First-principles data

compound; symmetry; case; theory; remark; result; expt.
La2TeS2; Immm; at 300 K; r2SCAN+rVV10; -; "frequency below which heat is carried in 100 nm grains (50%) 71 cm-1; frequency below which heat is carried in 100 nm grains (90%) 224 cm-1"; -
monoclinic O6 Pb1 Se2; No. 14; electron transport; HSE06 + SOC; -; "Seebeck coefficient at 600 K (doping 1e+18 per cm³) -616 μV/K; Seebeck coefficient at 600 K (doping 1e+19 per cm³) -419 μV/K; Seebeck coefficient at 600 K (doping 1e+20 per cm³) -227 μV/K; Seebeck coefficient at 600 K (doping 1e+21 per cm³) -73 μV/K"; -
rhombohedral Bi4 Cu1 Ir7 Se11 Sn1; No. 146; -; r2SCAN+rVV10; -; "shear modulus 73 GPa; Young's modulus 185 GPa"; -
CdCl₂/CdPSe₃ heterobilayer; -; -; r2SCAN+rVV10 with HSE06 band edges; this method failed a lab check: barrier for holes; hole barrier from the lower sheet into the upper 2.76 eV; -
rhombohedral Bi1 Se3 Si1; No. 148; -; HSE06 + SOC; -; "undoped Seebeck coefficient with scattering by density of states (600 K) -441 μV/K; undoped Seebeck coefficient with scattering by density of states (900 K) -258 μV/K"; -
hexagonal F6 In1 Th1 Tl1; No. 174; under biaxial strain of +1.5% in the (0001) plane; DD-PBE0; -; calculated band gap 4.40 eV; -
orthorhombic Al1 Bi1 Mn1 O5; No. 55; -; r2SCAN+U; -; "nearest neighbours (Al–O) 1.82 Å; nearest neighbours (Mn–O) 1.90 Å; nearest neighbours (Bi–O) 2.39 Å"; -
hexagonal Pd1 Re3(0001) surface; No. 194; -; r2SCAN; -; work function 5.32 eV; -
tetragonal Ge7 Pb1; No. 115; -; PBEsol; -; lowest optical phonon at the zone centre (negative if imaginary) 35.04 cm⁻¹; -
orthorhombic La2 Ni1 Pa1 S5; No. 36; -; r2SCAN; -; "electrons per atom (filled shells, La 5d) 1.8; electrons per atom (filled shells, La 4f) 0.2; band centre from the Fermi level (filled shells, La 4f) -2.65 eV; electrons per atom (filled shells, Ni 3d) 8.8; band centre from the Fermi level (filled shells, Ni 3d) -1.52 eV; electrons per atom (filled shells, Pa 6d) 2.8"; -
fluorite-type AuGa₂; -; -; SCAN; -; bulk modulus 99 GPa; -
rhombohedral Ag1 Cl6 Na2 Sb1; No. 146; -; r2SCAN; -; r2SCAN gap without the coupling 2.72 eV; -
tetragonal Co2 Ir1 Ta2; No. 127; -; r2SCAN; metallic, and in good metals electrons carry most of the heat; "bulk over shear modulus 2.00; longitudinal sound speed 5.22 km/s; transverse sound speed 2.86 km/s; mean sound speed 3.19 km/s; Debye temperature 394 K; minimum lattice thermal conductivity 1.0 W/(m K)"; -
cubic Ca₃AsN; -; mobile holes (h⁺); r2SCAN + SOC; The undoped crystal's own electrons and holes change the coefficient by 10 μV/K or more up to 10¹⁸ per cm³ at 900 K, and the second set's often at heavier doping and lower temperature too. Those values hang on the gap, and on giving electrons and holes the same relaxation time. r2SCAN usually makes a gap too narrow. HSE06 gives these bands a gap of 1.44 eV; "Seebeck coefficient at 900 K (doping 1e+18 per cm³) 582 μV/K; Seebeck coefficient at 900 K (doping 1e+19 per cm³) 401 μV/K; Seebeck coefficient at 900 K (doping 1e+20 per cm³) 219 μV/K; Seebeck coefficient at 900 K (doping 1e+21 per cm³) 87 μV/K"; -
MnCo2Pd; P4mm; -; r2SCAN; doubtful: it relaxed to a cell whose proportions differ from the given one's by over 8%; lowest optical phonon at the zone centre (negative if imaginary) 136.6 cm⁻¹; -
monoclinic F11 V5; No. 14; -; r2SCAN+U; -; nearest neighbours (V–F) 1.89 Å; -
TaNbAl6; P4/nmm; 2 + 2 superlattice; PET-OMAD-S (machine-learned potential); -; formation energy -0.37 eV per atom; -
Hf2N; P-3m1; -; PBEsol + SOC; -; "electron phonon coupling lambda 0.62; three lowest branches share of lambda 56 %; superconducting temperature 3.2 K; superconducting temperature anisotropic 4.0 K; superconducting temperature by McMillan's formula 3.7 K; superconducting temperature by Allen and Dynes formula 3.8 K"; -
orthorhombic N4 Nb1 Ti1 W2; No. 38; point defect C_N (next to 2 Nb, 1 Ti and 3 W), sublattice concentration 1/12; r2SCAN+rVV10; -; substitution energy 0.47 eV; -
monoclinic O4 Sb1 Ta1; No. 14; -; HSE06; -; magnetic moment 0.00 μB per atom; -
MgZnSi2As4; I-4; -; r2SCAN; -; "electron density of states mass 0.43 m_e; effective density of conduction states at 300 K 7e+18 per cm³; distance to the next conduction band 0.12 eV; hole mass 0.41 m_e; hole density of states mass 0.43 m_e; effective density of valence states at 300 K 7.1e+18 per cm³"; -
trigonal Ba3 Bi2 Mg1 O9; No. 164; electron transport; r2SCAN + SOC; The undoped crystal's own electrons and holes change the coefficient by 10 μV/K or more up to 10¹⁹ per cm³ at 300 K, up to 10¹⁹ at 600 K and up to 10²⁰ at 900 K, and the second set's often at heavier doping and lower temperature too. Those values hang on the overlap, and on giving electrons and holes the same relaxation time. r2SCAN can close a real gap. HSE06 gives these bands a gap of 0.74 eV; "Seebeck coefficient at 900 K (doping 1e+18 per cm³) -50 μV/K; Seebeck coefficient at 900 K (doping 1e+19 per cm³) -52 μV/K; Seebeck coefficient at 900 K (doping 1e+20 per cm³) -63 μV/K"; -
rhombohedral As1 Ca1 Se1 Y1; No. 160; -; r2SCAN; -; "refractive indices for light polarised (across c) 2.944; refractive indices for light polarised (along c) 2.738"; -
tetragonal Ir1 Pd1 Ti2; No. 123; -; r2SCAN; -; "nearest neighbours (Ti–Ir) 2.68 Å; nearest neighbours (Ti–Pd) 2.80 Å"; -
tetragonal Mg3 N4 Si1 Sr1; No. 88; -; r2SCAN+rVV10; -; volume 12.4 Å³ per atom; volume 12.40 Å³/atom (293 K, diffraction)
trigonal As1 Bi1 Ca1 Mg2; No. 156; -; PET-MAD-S 1.6 (machine-learned potential); -; bulk modulus 43 GPa; -
Ni7Ge; Fm-3m; -; PBEsol; -; "density of states within about 0.2 eV of the Fermi level 1.301 states/eV per atom; spin polarisation near the Fermi level -62.99 %; largest spin moment on one atom 0.554 μB"; -
orthorhombic Ni1 P1 Ti1; No. 62; point defect Pt_Ni, sublattice concentration 1/8; SOGGA11; -; density of states within about 0.4 eV of the Fermi level 0.682 states/eV per atom; -
A15 Mo3Sn; Pm-3n; -1.6% biaxial strain in the (110) plane; r2SCAN; -; "density of states within about 0.2 eV of the Fermi level 0.557 states/eV per atom; energy relative to the unstrained cell 10.89 meV/atom; mean in-plane stress, positive in tension -6.720 GPa"; -
monoclinic As1 Ni1 Sb1; No. 10; -; r2SCAN; -; volume 18.7 Å³ per atom; -
cubic N2 Zn3; No. 206; 300 K; r2SCAN; -; "median free path (heat carriers) 36 nm; median speed (heat carriers) 2.7 km/s; median lifetime (heat carriers) 7.9 ps"; -
ZrMnSi2; Immm; -; r2SCAN; -; "elastic constant (C11) 294 GPa; elastic constant (C12) 76.4 GPa; elastic constant (C13) 20.7 GPa; elastic constant (C22) 324 GPa; elastic constant (C23) 82.9 GPa; elastic constant (C33) 250 GPa"; -